First-principles data

[PBEsol with spin–orbit coupling] ThNi2H2 in P6/mmm: electron–phonon coupling constant λ = 0.46, Σλ_ν/λ for the three lowest phonon branches (ν = 1–3) = 46 %, superconducting transition temperature = 0.70 K, anisotropic superconducting transition temperature = 0.81 K, McMillan Tc = 0.97 K, Allen-Dynes superconducting critical temperature = 0.99 K
[r²SCAN] LaPtIn in P-62m: electron–phonon coupling constant λ = 0.59, Σλ_ν/λ for the three lowest phonon branches (ν = 1–3) = 18 %, superconducting transition temperature = 1.5 K, anisotropic superconducting transition temperature = 1.6 K, McMillan Tc = 1.7 K, Allen-Dynes superconducting critical temperature = 1.7 K
[r²SCAN] CsCl-type YbZn: electron–phonon coupling constant λ = 0.15, Σλ_ν/λ for the three lowest phonon branches (ν = 1–3) = 50 %, superconducting transition temperature = 0.00 K, anisotropic superconducting transition temperature = 0.00 K, phonon-enhanced Sommerfeld coefficient = 4.6 mJ/(K² mol of formula units), DOS at EF summed over both spin channels = 0.84 per eV per atom
[r²SCAN] Sc3As2Se in Immm: electron–phonon coupling constant λ = 0.21, Σλ_ν/λ for the three lowest phonon branches (ν = 1–3) = 11 %, superconducting transition temperature = 0.00 K, anisotropic superconducting transition temperature = 0.00 K, phonon-enhanced Sommerfeld coefficient = 5.2 mJ/(K² mol of formula units), DOS at EF summed over both spin channels = 0.30 per eV per atom
[PBEsol with spin–orbit coupling] Pd5TlP in P4/mmm: electron–phonon coupling constant λ = 0.12, Σλ_ν/λ for the three lowest phonon branches (ν = 1–3) = 32 %, superconducting transition temperature = 0.00 K, anisotropic superconducting transition temperature = 0.00 K, phonon-enhanced Sommerfeld coefficient = 2.6 mJ/(K² mol of formula units), DOS at EF summed over both spin channels = 0.14 per eV per atom
[r²SCAN] HoRh2Ge2 in I4/mmm: electron–phonon coupling constant λ = 0.42, Σλ_ν/λ for the three lowest phonon branches (ν = 1–3) = 27 %, SC transition temperature with 4f magnetism ignored = 0.43 K, Tc (anisotropic gap, no 4f moments) = 0.73 K, McMillan estimate of Tc with the 4f electrons treated as non-magnetic = 0.51 K, superconducting transition temperature from the Allen–Dynes equation without 4f moments = 0.52 K
[r²SCAN] Ca2Cu6P5 in I4/mmm: electron–phonon coupling constant λ = 0.50, Σλ_ν/λ for the three lowest phonon branches (ν = 1–3) = 52 %, superconducting transition temperature = 0.67 K, anisotropic superconducting transition temperature = 2.4 K, McMillan Tc = 0.83 K, Allen-Dynes superconducting critical temperature = 0.85 K
[PBEsol with spin–orbit coupling] PdPt2Sn4 in R-3m: electron–phonon coupling constant λ = 0.37, Σλ_ν/λ for the three lowest phonon branches (ν = 1–3) = 36 %, superconducting transition temperature = 0.00 K, anisotropic superconducting transition temperature = 0.10 K, phonon-enhanced Sommerfeld coefficient = 7.3 mJ/(K² mol of formula units), DOS at EF summed over both spin channels = 0.32 per eV per atom
[r²SCAN] SrPd2Ge2 in I4/mmm: electron–phonon coupling constant λ = 0.76, Σλ_ν/λ for the three lowest phonon branches (ν = 1–3) = 55 %, superconducting transition temperature = 3.2 K, anisotropic superconducting transition temperature = 3.4 K, McMillan Tc = 3.6 K, Allen-Dynes superconducting critical temperature = 3.7 K; vs measured: superconducting temperature 3.04 K
[r²SCAN] Ca2PdPt2 in Immm: electron–phonon coupling constant λ = 0.25, Σλ_ν/λ for the three lowest phonon branches (ν = 1–3) = 40 %, superconducting transition temperature = 0.00 K, anisotropic superconducting transition temperature = 0.00 K, phonon-enhanced Sommerfeld coefficient = 5.4 mJ/(K² mol of formula units), DOS at EF summed over both spin channels = 0.37 per eV per atom
[r²SCAN] CaCu5-type SrCu5 in P6/mmm: electron–phonon coupling constant λ = 0.29, Σλ_ν/λ for the three lowest phonon branches (ν = 1–3) = 29 %, superconducting transition temperature = 0.00 K, anisotropic superconducting transition temperature = 0.00 K, phonon-enhanced Sommerfeld coefficient = 8.3 mJ/(K² mol of formula units), DOS at EF summed over both spin channels = 0.45 per eV per atom
[r²SCAN] L21 AgAuZn2: electron–phonon coupling constant λ = 0.45, Σλ_ν/λ for the three lowest phonon branches (ν = 1–3) = 52 %, superconducting transition temperature = 0.32 K, anisotropic superconducting transition temperature = 0.36 K, McMillan Tc = 0.39 K, Allen-Dynes superconducting critical temperature = 0.40 K
[PBEsol] Zr2S in Pnnm: electron–phonon coupling constant λ = 0.39, Σλ_ν/λ for the three lowest phonon branches (ν = 1–3) = 9 %, superconducting transition temperature = 0.27 K, anisotropic superconducting transition temperature = 0.30 K, McMillan Tc = 0.31 K, Allen-Dynes superconducting critical temperature = 0.32 K
[PBEsol with spin–orbit coupling] D022 TaGa3: electron–phonon coupling constant λ = 0.15, Σλ_ν/λ for the three lowest phonon branches (ν = 1–3) = 36 %, superconducting transition temperature = 0.00 K, anisotropic superconducting transition temperature = 0.00 K, phonon-enhanced Sommerfeld coefficient = 1.7 mJ/(K² mol of formula units), DOS at EF summed over both spin channels = 0.16 per eV per atom
[r²SCAN] TmAu3Al7 in R-3c: electron–phonon coupling constant λ = 0.22, Σλ_ν/λ for the three lowest phonon branches (ν = 1–3) = 11 %, SC transition temperature with 4f magnetism ignored = 0.00 K, Tc (anisotropic gap, no 4f moments) = 0.00 K, phonon-enhanced Sommerfeld coefficient = 5.9 mJ/(K² mol of formula units), DOS at EF summed over both spin channels = 0.19 per eV per atom
[PBEsol with spin–orbit coupling] YPdSn in P-62m: electron–phonon coupling constant λ = 0.21, Σλ_ν/λ for the three lowest phonon branches (ν = 1–3) = 32 %, superconducting transition temperature = 0.00 K, anisotropic superconducting transition temperature = 0.00 K, phonon-enhanced Sommerfeld coefficient = 3.1 mJ/(K² mol of formula units), DOS at EF summed over both spin channels = 0.36 per eV per atom
[PBEsol with spin–orbit coupling] half-Heusler MgNiBi: electron–phonon coupling constant λ = 0.27, Σλ_ν/λ for the three lowest phonon branches (ν = 1–3) = 44 %, superconducting transition temperature = 0.00 K, anisotropic superconducting transition temperature = 0.00 K, phonon-enhanced Sommerfeld coefficient = 4.2 mJ/(K² mol of formula units), DOS at EF summed over both spin channels = 0.47 per eV per atom
[r²SCAN] CsCl-type TiBe: electron–phonon coupling constant λ = 0.11, Σλ_ν/λ for the three lowest phonon branches (ν = 1–3) = 81 %, superconducting transition temperature = 0.00 K, anisotropic superconducting transition temperature = 0.00 K, phonon-enhanced Sommerfeld coefficient = 1.3 mJ/(K² mol of formula units), DOS at EF summed over both spin channels = 0.24 per eV per atom
[r²SCAN] ScRuGe in P-62m: electron–phonon coupling constant λ = 0.36, Σλ_ν/λ for the three lowest phonon branches (ν = 1–3) = 39 %, superconducting transition temperature = 0.13 K, anisotropic superconducting transition temperature = 0.54 K, McMillan Tc = 0.15 K, Allen-Dynes superconducting critical temperature = 0.15 K
[r²SCAN] BaIrIn2 in Cmcm: electron–phonon coupling constant λ = 0.42, Σλ_ν/λ for the three lowest phonon branches (ν = 1–3) = 27 %, superconducting transition temperature = 0.23 K, anisotropic superconducting transition temperature = 0.28 K, McMillan Tc = 0.27 K, Allen-Dynes superconducting critical temperature = 0.28 K
[PBEsol with spin–orbit coupling] Pd5Au2In in I4/mmm: electron–phonon coupling constant λ = 0.14, Σλ_ν/λ for the three lowest phonon branches (ν = 1–3) = 31 %, superconducting transition temperature = 0.00 K, anisotropic superconducting transition temperature = 0.00 K, phonon-enhanced Sommerfeld coefficient = 11 mJ/(K² mol of formula units), DOS at EF summed over both spin channels = 0.50 per eV per atom
[PBEsol with spin–orbit coupling] Au4Al3 in I4/mmm: electron–phonon coupling constant λ = 0.32, Σλ_ν/λ for the three lowest phonon branches (ν = 1–3) = 58 %, superconducting transition temperature = 0.00 K, anisotropic superconducting transition temperature = 0.00 K, phonon-enhanced Sommerfeld coefficient = 3.1 mJ/(K² mol of formula units), DOS at EF summed over both spin channels = 0.14 per eV per atom
[PBEsol with spin–orbit coupling] Sc3As2Te in I4/mmm: electron–phonon coupling constant λ = 0.24, Σλ_ν/λ for the three lowest phonon branches (ν = 1–3) = 20 %, superconducting transition temperature = 0.00 K, anisotropic superconducting transition temperature = 0.00 K, phonon-enhanced Sommerfeld coefficient = 5.5 mJ/(K² mol of formula units), DOS at EF summed over both spin channels = 0.31 per eV per atom
[r²SCAN] Pt3In7 in Im-3m: electron–phonon coupling constant λ = 0.25, Σλ_ν/λ for the three lowest phonon branches (ν = 1–3) = 9 %, superconducting transition temperature = 0.00 K, anisotropic superconducting transition temperature = 0.00 K, phonon-enhanced Sommerfeld coefficient = 6.3 mJ/(K² mol of formula units), DOS at EF summed over both spin channels = 0.21 per eV per atom